an estimate of Ce³⁺'s light (PBEsol ΔSCF and a learned potential's force constants) predicts that Gd$_{3}$Al$_{5}$O$_{12}$ garnet has an estimated Stokes shift of Ce³⁺ of 0.23 eV and an estimated width of each of Ce³⁺'s two emission bands at 300 K of 209 meV.

an estimate of Ce³⁺'s light (PBEsol ΔSCF and a learned potential's force constants) gives Li$_{2}$CaMgAl$_{2}$N$_{4}$ [Pc, no. 7] an estimated Stokes shift of Ce³⁺ of 0.17 eV and an estimated width of each of Ce³⁺'s two emission bands at 300 K of 178 meV.